[r²SCAN] monoclinic La(IO3)3 [Cc, monoclinic] (remark: without LO-TO splitting): top zone-centre optical mode = 832 1/cm; vs observed: La(IO3)3 (alpha, monoclinic, Cc): highest zone-centre phonon = 828 cm⁻¹ (powder, nanostructure, FTIR transmission)
[r²SCAN] tetragonal NaMnP [P4/nmm, tetragonal] (remark: without LO-TO splitting): top zone-centre optical mode = 317 1/cm